First-principles data

Task: estimate the DFT-PBEsol result for alpha-titanium in P6<sub>3</sub>/mmc, No. 194 (uniaxially strained by -0.8% along [1-100]).
Answer: density of states within about 0.2 eV of the Fermi energy 1.130 states/eV per atom, mean Fermi velocity ⟨v<sub>F</sub>⟩ 2.691 10⁵ m/s, direction-averaged Drude plasma frequency 3.904 eV, bulk resistivity × MFP, directional mean 11.56 10⁻¹⁶ Ω m², E(ε) − E(0) 0.527 meV per atom and axial stress under uniaxial loading (tensile positive) -1.132 GPa
When unstrained Ti (P63/mmc) is measured, the plasma energy is 2.52 eV (Drude fit by eye to infrared optical constants).

Task: estimate the WC result for In<sub>2</sub>AlP<sub>3</sub> in C2/m, No. 12 (under biaxial strain of +2.25% in the (001) plane).
Answer: density of states within about 0.2 eV of the Fermi energy 0.317 states/eV per atom and mean in-plane stress σ<sub>∥</sub> (positive = tensile) 2.419 GPa

Task: estimate the rev-vdW-DF2 result for SnMoS<sub>3</sub>Te in P3m1, No. 156 (remark: doubtful).
Answer: density of states within about 0.2 eV of the Fermi energy 0.347 states/eV per atom

Q: What does DFT-r2SCAN give for CaCu<sub>5</sub> in F-43m, No. 216 (using the LaCu<sub>5</sub> cell parameters)?
A: The density of states within about 0.2 eV of the Fermi energy is 0.471 states/eV per atom and the direction-averaged Drude plasma frequency is 5.190 eV.

Q: What does DFT-HSE06 give for the (101) surface of Ti5Ru4Pd in P4/mmm (9.0 Å film)?
A: The density of states within about 0.2 eV of the Fermi energy is 0.388 states/eV per atom.

Q: What does HISS give for Ti6AgSn in P-6m2 (remark: doubtful: the average over energy may be far from the value at the Fermi level itself, and can even change the other way)?
A: The density of states within about 0.2 eV of the Fermi energy is 0.693 states/eV per atom.

Task: estimate the HISS+SOC result for BaReN3 in Cmcm (on the lattice of BaMnN3).
Answer: density of states within about 0.2 eV of the Fermi energy 0.242 states/eV per atom

Q: What does rVV10 give for cobalt monoboride (CoB) in Pnma, No. 62?
A: The density of states within about 0.2 eV of the Fermi energy is 0.260 states/eV per atom.

Task: estimate the SG4 result for Au<sub>4</sub>Ag<sub>5</sub>In in C2/m, No. 12 (remark: doubtful).
Answer: density of states within about 0.2 eV of the Fermi energy 0.255 states/eV per atom

Task: estimate the DFT-PBEsol result for fcc chromium.
Answer: density of states within about 0.2 eV of the Fermi energy 1.815 states/eV per atom, mean Fermi velocity ⟨v<sub>F</sub>⟩ 3.302 10⁵ m/s and ΔE vs. BCC 410.7 meV per atom

Task: estimate the DFT-r2SCAN result for VRuIrSi<sub>3</sub> in Pmm2, No. 25.
Answer: density of states within about 0.2 eV of the Fermi energy 0.579 states/eV per atom

Task: estimate the v2-sregTM result for FeCo2Al3 in P4/mmm.
Answer: density of states within about 0.2 eV of the Fermi energy 0.497 states/eV per atom, spin polarization ratio near the Fermi energy -51.37 % and maximum spin magnetic moment on a single atom 0.460 μ_B

Q: What does OFR2 give for MgY<sub>2</sub>Ni<sub>4</sub>Sn<sub>3</sub> in P-4m2, No. 115 (using the MgY<sub>2</sub>Ni<sub>4</sub>Ge<sub>3</sub> cell parameters)?
A: The density of states within about 0.2 eV of the Fermi energy is 0.583 states/eV per atom.

Q: What does optB88-vdW give for BaScPd<sub>2</sub>Ga<sub>2</sub> in P-3m1, No. 164?
A: The density of states within about 0.2 eV of the Fermi energy is 0.754 states/eV per atom.

Task: estimate the HSEsol result for Ba<sub>2</sub>Pt<sub>3</sub>CuSn<sub>4</sub> in P-4m2, No. 115 (under 0.5 GPa).
Answer: density of states within about 0.2 eV of the Fermi energy 0.409 states/eV per atom

Task: estimate the DFT-HSE06 result for Zr<sub>2</sub>Pd<sub>3</sub>NiAl<sub>2</sub> in P3m1, No. 156.
Answer: density of states within about 0.2 eV of the Fermi energy 0.508 states/eV per atom

Task: estimate the DFT-PBEsol result for FrPtF<sub>6</sub> in R-3m, No. 166.
Answer: density of states within about 0.2 eV of the Fermi energy 1.643 states/eV per atom, shear modulus (VRH average) 3.49 GPa, Young's modulus (Voigt–Reuss–Hill average) 9.38 GPa, elastic stiffness constant C<sub>11</sub> 15.64 GPa, elastic stiffness constant C<sub>12</sub> 6.85 GPa and elastic stiffness constant C<sub>13</sub> 7.27 GPa

Q: What does rev-vdW-DF2 give for Al<sub>5</sub>PtNi<sub>2</sub> in I4/mmm, No. 139?
A: The density of states within about 0.2 eV of the Fermi energy is 0.268 states/eV per atom.

Q: What does DFT-r2SCAN give for FeRhNi2 in P4/mmm?
A: The density of states within about 0.2 eV of the Fermi energy is 0.520 states/eV per atom, the mean Fermi velocity ⟨v<sub>F</sub>⟩ is 4.248 10⁵ m/s, the spin polarization ratio near the Fermi energy is -32.38 %, the shear modulus (VRH average) is 100.5 GPa, the Young's modulus (Voigt–Reuss–Hill average) is 261.3 GPa and the elastic stiffness constant C<sub>11</sub> is 292.5 GPa.

Q: What does DFT-r2SCAN give for Hf<sub>2</sub>ZrCN in R3m, No. 160?
A: The density of states within about 0.2 eV of the Fermi energy is 0.608 states/eV per atom, the direction-averaged Drude plasma frequency is 3.071 eV, the free-carrier plasma energy in the ab plane is 3.174 eV, the free-carrier plasma energy in the c direction is 2.853 eV, the bulk resistivity × MFP, directional mean is 15.26 10⁻¹⁶ Ω m² and the ab-plane ρ × λ is 14.52 10⁻¹⁶ Ω m².

Q: What does DFT-PBEsol give for Ru<sub>2</sub>RhNiAl<sub>4</sub> in P4mm, No. 99?
A: The density of states within about 0.2 eV of the Fermi energy is 0.483 states/eV per atom, the shear modulus (VRH average) is 110.7 GPa, the Young's modulus (Voigt–Reuss–Hill average) is 281.0 GPa, the elastic stiffness constant C<sub>11</sub> is 318.8 GPa, the elastic stiffness constant C<sub>12</sub> is 149.5 GPa and the elastic stiffness constant C<sub>13</sub> is 136.4 GPa.

Q: What does optB88-vdW give for Ga<sub>4</sub>SeTe<sub>5</sub> in R-3m, No. 166 (using the Sb<sub>4</sub>SeTe<sub>5</sub> cell parameters)?
A: The density of states within about 0.2 eV of the Fermi energy is 0.716 states/eV per atom.